Calculated properties

Cs₃GaTe₃ [P6₃/m] by PBEsol, harmonic → ratio of the lowest phonon gap's upper edge to its lower (1 if there is no gap) by PBEsol 1.41, zero-point energy by PBEsol 13.9 meV per atom, vibrational entropy at 298 K by PBEsol 401.8 J/(mol K)
B2 RuTi [Pm3̄m] by PET-OMAD-S (machine-learned potential) → mean linear thermal expansion coefficient at 300 K 7.759 10⁻⁶/K, mean Grüneisen parameter at 300 K 1.787, heat capacity at constant pressure at 300 K 46.16 J/(mol K), entropy at 298.15 K 53.68 J/(mol K)
PbGeBr₂Cl₂ [P1] by a learned potential, harmonic, at constant volume, on a structure that the potential relaxed and DFT didn't → harmonic heat capacity at 298 K by a learned potential 145.2 J/(mol K)
rock-salt LiH by PBE (remark: doubtful) → mean linear thermal expansion coefficient at 300 K 30.28 10⁻⁶/K, mean Grüneisen parameter at 300 K 1.179, heat capacity at constant pressure at 300 K 28.06 J/(mol K), entropy at 298.15 K 18.798 J/(mol K) [observed: linear thermal expansion coefficient 41.9 10⁻⁶/K (polycrystal, 300 to 533 K, mean, pressed rods, dilatometry), heat capacity 27.9 J/(mol K) (298.15 K), standard entropy 20 J/(mol K) (298.15 K)]
Ca₂NCl [R3̄m] by PBEsol → lowest optical phonon at the zone centre (negative if imaginary) 130.0 cm⁻¹, mean linear thermal expansion coefficient at 300 K 15.71 10⁻⁶/K, thermal expansion coefficient across the c axis at 300 K 14.15 10⁻⁶/K, thermal expansion coefficient along the c axis at 300 K 18.82 10⁻⁶/K, mean Grüneisen parameter at 300 K 1.515, heat capacity at constant pressure at 300 K 90.44 J/(mol K)
NaCl-type YbS by PBEsol, quasi-harmonic to first order, at constant pressure, with the electrons' part, if any → heat capacity at constant pressure at 300 K by PBEsol 48.4 J/(mol K)
M'-YTaO₄ by PET-OMAD-S (machine-learned potential) → lowest optical phonon at the zone centre (negative if imaginary) 119.2 cm⁻¹, mean linear thermal expansion coefficient at 300 K 8.136 10⁻⁶/K, mean Grüneisen parameter at 300 K 1.331, heat capacity at constant pressure at 300 K 115.68 J/(mol K), entropy at 298.15 K 115.74 J/(mol K) [observed: standard entropy 115.6 J/(mol K) (M' monoclinic, powder, 298 K, cryogenic heat capacity measurements); YTaO4 (C2/c): linear thermal expansion coefficient 10 10⁻⁶/K (polycrystal, 298 to 1673 K, push-rod dilatometry)]
RuOs₃Al₄ [Im3̄m] by PBEsol → mean linear thermal expansion coefficient at 300 K 7.384 10⁻⁶/K, mean Grüneisen parameter at 300 K 1.946, heat capacity at constant pressure at 300 K 183.44 J/(mol K), entropy at 298.15 K 217.12 J/(mol K)
RbYS₂ [R3̄m] by PBEsol → lowest optical phonon at the zone centre (negative if imaginary) 78.05 cm⁻¹, mean linear thermal expansion coefficient at 300 K 14.35 10⁻⁶/K, thermal expansion coefficient across the c axis at 300 K 11.88 10⁻⁶/K, thermal expansion coefficient along the c axis at 300 K 19.29 10⁻⁶/K, mean Grüneisen parameter at 300 K 1.359, heat capacity at constant pressure at 300 K 95.56 J/(mol K)
rhombohedral perovskite PrAlO₃ by PBEsol, harmonic → ratio of the lowest phonon gap's upper edge to its lower (1 if there is no gap) by PBEsol 1, zero-point energy by PBEsol 70.1 meV per atom, vibrational entropy at 298 K by PBEsol 89.0 J/(mol K)
YAuSiH [P3̄m1] by PBEsol, harmonic → ratio of the lowest phonon gap's upper edge to its lower (1 if there is no gap) by PBEsol 1.07, zero-point energy by PBEsol 64.3 meV per atom, vibrational entropy at 298 K by PBEsol 107.6 J/(mol K)
K₂Pb₂S₃ [I2₁3] by r²SCAN, harmonic → ratio of the lowest phonon gap's upper edge to its lower (1 if there is no gap) by r2SCAN 1.49, zero-point energy by r2SCAN 23.7 meV per atom, vibrational entropy at 298 K by r2SCAN 298.9 J/(mol K)
ZnAl₃ZrN₅ [R3m] by a learned potential, harmonic, at constant volume, on a structure that the potential relaxed and DFT didn't → harmonic heat capacity at 298 K by a learned potential 167 J/(mol K)
Ni₂TiS₃ [P3̄m1] by PET-OMat, harmonic (on a structure that the potential relaxed and DFT didn't) → ratio of the lowest phonon gap's upper edge to its lower (1 if there is no gap) by a learned potential 1.31, zero-point energy by a learned potential 41.1 meV per atom, vibrational entropy at 298 K by a learned potential 164.4 J/(mol K), harmonic heat capacity at 298 K by a learned potential 134.4 J/(mol K)
V [Im3̄m] by PBEsol → mean linear thermal expansion coefficient at 300 K 8.075 10⁻⁶/K, mean Grüneisen parameter at 300 K 1.537, heat capacity at constant pressure at 300 K 24.59 J/(mol K), entropy at 298.15 K 30.00 J/(mol K) [observed: linear thermal expansion coefficient 8.4 10⁻⁶/K (298 K), Grüneisen parameter 1.36 (298 K, heat capacity taken from Debye model, expansion and bulk modulus), heat capacity 25.4 J/(mol K), standard entropy 28.91 J/(mol K) (bcc, 298.15 K)]
Li₂SrAs₂ [I4/mmm] by PBEsol, harmonic → ratio of the lowest phonon gap's upper edge to its lower (1 if there is no gap) by PBEsol 1.39, zero-point energy by PBEsol 39.2 meV per atom, vibrational entropy at 298 K by PBEsol 154.5 J/(mol K)
Cs₃Sn₂I₂Br₅ [I4/mmm], element: Cs by r²SCAN+rVV10, harmonic → ratio of the lowest phonon gap's upper edge to its lower (1 if there is no gap) by r2SCAN 1, zero-point energy by r2SCAN 11.5 meV per atom, vibrational entropy at 298 K by r2SCAN 710 J/(mol K), harmonic heat capacity at 298 K by r2SCAN 296 J/(mol K), mean frequency of Cs's vibrations by r2SCAN 40 cm⁻¹
Ti₂OsC [I4mm] by PET-MAD, by thermodynamic integration → melting point by a universal potential 2062 K, heat of fusion by a universal potential 134.8 kJ/mol, change of volume on melting by a universal potential 4.5 %
Heusler Ni₂TiGa [Fm3̄m], double counting: fixed, kelvin: 600 by PBEsol+DMFT at 600 K with a fixed double counting → magnetic ions' share of the states at the poorer edge of the gap by DMFT, taken as 0 if there is no gap or a wide band sets it 0.0 %, electronic heat capacity coefficient by DMFT 10.4 mJ/(mol K²)
SrTl₃ [Pm3̄m] by PBEsol, quasi-harmonic to first order, at constant pressure, with the electrons' part, if any → heat capacity at constant pressure at 300 K by PBEsol 107.6 J/(mol K)
Ta₃TiC₄ [Pm3̄m] by PET-OMAD-S (machine-learned potential) → mean linear thermal expansion coefficient at 300 K 6.222 10⁻⁶/K, mean Grüneisen parameter at 300 K 1.934, heat capacity at constant pressure at 300 K 146.00 J/(mol K), entropy at 298.15 K 155.36 J/(mol K)
N₂S₃Cl₂ [P2₁] by a learned potential, harmonic, at constant volume, on a structure that the potential relaxed and DFT didn't → harmonic heat capacity at 298 K by a learned potential 134.4 J/(mol K)
Tm₄IrHg₃ [P4/mmm], element: Ir by PBEsol, harmonic, at constant volume → harmonic heat capacity at 298 K by PBEsol 196.8 J/(mol K)
Hf₂PdGe₂ [I4/mmm], element: Ge by a learned potential, harmonic, at constant volume, on a structure that the potential relaxed and DFT didn't → harmonic heat capacity at 298 K by a learned potential 119.5 J/(mol K)
α-AlH₃ by LDA → lowest optical phonon at the zone centre (negative if imaginary) 285.7 cm⁻¹, mean linear thermal expansion coefficient at 300 K 8.133 10⁻⁶/K, thermal expansion coefficient across the c axis at 300 K 10.22 10⁻⁶/K, thermal expansion coefficient along the c axis at 300 K 3.961 10⁻⁶/K, mean Grüneisen parameter at 300 K 0.467, heat capacity at constant pressure at 300 K 39.732 J/(mol K) [observed: heat capacity 40.2 J/(mol K) (single crystal, 298 K)]
ZrMoGe [Pnma], element: Ge by PBEsol, harmonic → ratio of the lowest phonon gap's upper edge to its lower (1 if there is no gap) by PBEsol 1, zero-point energy by PBEsol 35.7 meV per atom, vibrational entropy at 298 K by PBEsol 87.3 J/(mol K), mean frequency of Ge's vibrations by PBEsol 210 cm⁻¹, mean force constant of Ge by PBEsol 206 N/m, root-mean-square displacement of Ge along one axis at 0 K by PBEsol 0.0356 Å
ordered Na₁.₅Li₀.₅Te [Pn3̄m] by PBEsol → mean electronic relative permittivity 4.517, mean linear thermal expansion coefficient at 300 K 30.81 10⁻⁶/K, mean Grüneisen parameter at 300 K 1.489, heat capacity at constant pressure at 300 K 74.94 J/(mol K), entropy at 298.15 K 120.03 J/(mol K), long-wavelength refractive index (mean over directions) 2.125
Li2LaIn [Fm-3m] by PBEsol, harmonic → ratio of the lowest phonon gap's upper edge to its lower (1 if there is no gap) by PBEsol 2.85, zero-point energy by PBEsol 36.3 meV per atom, vibrational entropy at 298 K by PBEsol 133.6 J/(mol K)
wurtzite AlP by PBEsol → lowest optical phonon at the zone centre (negative if imaginary) 99.10 cm⁻¹, mean linear thermal expansion coefficient at 300 K 2.607 10⁻⁶/K, thermal expansion coefficient across the c axis at 300 K 2.724 10⁻⁶/K, thermal expansion coefficient along the c axis at 300 K 2.373 10⁻⁶/K, mean Grüneisen parameter at 300 K 0.405, heat capacity at constant pressure at 300 K 41.36 J/(mol K) [observed: AlP (F-43m): linear thermal expansion coefficient 4.5 10⁻⁶/K (300 K), heat capacity 42.04 J/(mol K) (298.15 K); AlP (zinc blende, F-43m): linear thermal expansion coefficient 4.5 10⁻⁶/K]
AgAl₃ [Pm3̄m] by PBEsol → lowest optical phonon at the zone centre (negative if imaginary) 97.31 cm⁻¹, mean linear thermal expansion coefficient at 300 K 22.30 10⁻⁶/K, mean Grüneisen parameter at 300 K 2.562, heat capacity at constant pressure at 300 K 99.24 J/(mol K), entropy at 298.15 K 139.16 J/(mol K)
Hf₂NCl₂ [P3̄m1] by a learned potential, harmonic, at constant volume, on a structure that the potential relaxed and DFT didn't → harmonic heat capacity at 298 K by a learned potential 108.0 J/(mol K)
KNi₂S₂ [I4/mmm] by PBEsol+DMFT at 600 K with a fixed double counting → magnetic ions' share of the states at the poorer edge of the gap by DMFT, taken as 0 if there is no gap or a wide band sets it 0.0 %, electronic heat capacity coefficient by DMFT 25.5 mJ/(mol K²) [observed: Sommerfeld coefficient 68 mJ/(mol K²) (from 1.8 to 20 K, from the heat capacity, on a polycrystal)]